First-principles data

When RhSn (space group Pm3̄m) is calculated with DFT-PBE, the volume is 17.5 Å³/atom. When RhSn (P213) is measured, the volume is 16.90 Å³/atom (diffraction). We ran DFT-r2SCAN on BaPr₃Ni₄ (space group P2/c) (NM calculation) and found that its density is 6.81 g/cm³ and its states at Fermi level is 0.763 per eV per atom. We ran DFT-PBEsol on D022 NbAl₃ (-2% strain applied along the [110] axis) and found that its volume is 15.4 Å³/atom. When Mg₃ZnO₄ (space group P4/mmm) (ε_biax = -2.4% in the (001) plane) is calculated with DFT-PBEsol, the lattice constant a is 2.921 Å, the lattice constant c is 8.610 Å, the density is 4.574 g/cm³, the mean distance to the nearest neighbour is 2.065 Å, the shortest distance from O to its first shell of neighbours is 2.065 Å and the longest distance from O to its first shell of neighbours is 2.179 Å. We ran HSE06@PBE on BeZnS₂ (space group P3m1) (+1% strain applied along the [0001] axis) and found that its computed smallest direct gap is 4.376 eV. We ran DFT-HSE06 on KLiBe2F6 (space group C2/c) and found that its computed band gap is 10.09 eV. We ran r2SCAN+rVV10 on KLaGeSe₄ (space group P2₁) and found that its density is 4.57 g/cm³, its energy above competing phases is -28 meV/atom and its cohesive energy is 4.24 eV/atom. When KNbO3 (space group P4mm) (-2.4% biaxial strain in the (001) plane, other dimensions held) is calculated with DFT-PBE, the static dielectric constant is 83.8. In the lab, unstrained KNbO3 (perovskite, Amm2) shows a static permittivity of 700 (298 K). We ran DFT-r2SCAN on CaSnN₂ (space group P6₃/mmc) and found that its volume is 13.1 Å³/atom. When MoZrN2 (space group P4/nmm) is calculated with WC, the density of states within about 0.2 eV of the Fermi level is 0.665 states/eV per atom. When FeRuF6 (space group R-3) is calculated with DFT-r2SCAN, the density is 4.52 g/cm³, the energy above competing phases is 14 meV/atom and the cohesive energy is 4.25 eV/atom. When LiY(BH₄)₄ (space group P4̄2m) is calculated with r2SCAN+rVV10, the density is 1.24 g/cm³, the energy above competing phases is 15 meV/atom and the cohesive energy is 3.44 eV/atom. We ran r2SCAN with independent particles and HSE06's gap, at long wavelengths on SnWO₃F₂ (space group P1) and found that its long-wave birefringence by independent particles is 0.096 and its long-wave refractive index by independent particles is 2.04. When GaBNAs (space group P6̄m2) (ε_biax = -0.5% in the (0001) plane) is calculated with DFT (LDA), the energy relative to the unstrained cell is 1.421 meV/atom and the mean in-plane stress, positive in tension is -2.889 GPa. When UTeO₆ (space group P2₁/c) is calculated with HSE06+D3, the computed band gap is 4.49 eV. We ran DFT-HSE06 on Hg₂ZnTe₃ (space group Imm2) and found that its computed band gap is 0.58 eV. We ran DFT-r2SCAN on Lu3AuO6 (space group C2/m) and found that its density is 10.01 g/cm³, its energy above competing phases is 8 meV/atom and its cohesive energy is 6.31 eV/atom. We ran DFT-r2SCAN on CrFeP2 (space group P21/m) (no spin) and found that its density is 6.10 g/cm³, its cohesive energy is 4.10 eV/atom and its states at Fermi level is 0.976 per eV per atom. When galena (PbS) (space group Fm3̄m) (ε_biax = +1.5% in the (111) plane) is calculated with DFT-PBEsol, the lowest optical phonon at the zone centre (negative if imaginary) is 55.02 cm⁻¹. When Cs₂TiGe₃O₉ (space group P6₃/m) is calculated with DFT-HSE06, the computed least direct gap is 5.07 eV. We ran r2SCAN+U on MnCrTi₂O₆ (space group P1) and found that its density is 4.59 g/cm³ and its energy above competing phases is 46 meV/atom. When Au₄BiPb (space group F4̄3m) is calculated with DFT-PBEsol, the volume is 20.9 Å³/atom. We ran PBEsol, for the best-conducting or the mean polarisation on Li₃Sn (space group Fm3̄m) (wavelength: 800, thickness: 10) and found that its energy of the lowest plasmon for the best-conducting or the mean polarisation is 1.99 eV. When Mg₃In₂ (space group R3̄m) is calculated with DFT-PBEsol, the lowest optical phonon at the zone centre (negative if imaginary) is 75.26 cm⁻¹.